tetragonal LaCuOS(102)/monoclinic Bi2In4S9(001) heterojunction by r2SCAN+rVV10 with HSE06 band edges => valence offset (film less substrate) 0.84 eV, conduction offset (film less substrate) 1.39 eV
orthorhombic intermetallic LaYCo2 (space group Pmc21, No. 26) by r2SCAN meta-GGA (remark: metallic, and in good metals electrons carry most of the heat) => bulk over shear modulus 2.28, longitudinal sound speed 3.44 km/s, transverse sound speed 1.81 km/s, mean sound speed 2.02 km/s, Debye temperature 211 K, minimum lattice thermal conductivity 0.48 W/(m K)
monoclinic intermetallic YSc2 (space group C2/m, No. 12) by r2SCAN meta-GGA => fastest magnon speed 27 km/s
triclinic Tl2FeSnCl6 (thallium iron tin chloride) (space group P-1, No. 2) by r2SCAN+U+rVV10 => net magnetic moment 0.00 μB per atom
KCeSeS (space group R3m) by r2SCAN+rVV10 => volume 29.9 Å³ per atom
Ta2O5 (space group P-1), on the lattice of V2O5 by HSE06+D3 => computed smallest direct gap 4.810 eV [experiment: unstrained Ta2O5 (Amm2): band gap 4.0 eV (powder, diffuse reflectance)]
SiGe(110)/ZrH interface by r2SCAN meta-GGA => interface energy 0.20 J/m²
monoclinic W3O8 (tungsten oxide) (space group P2/c, No. 13) by r2SCAN+U => elastic constant (C11) 195 GPa, elastic constant (C12) 83.7 GPa, elastic constant (C13) 88.2 GPa, elastic constant (C22) 210 GPa, elastic constant (C23) 117 GPa, elastic constant (C33) 212 GPa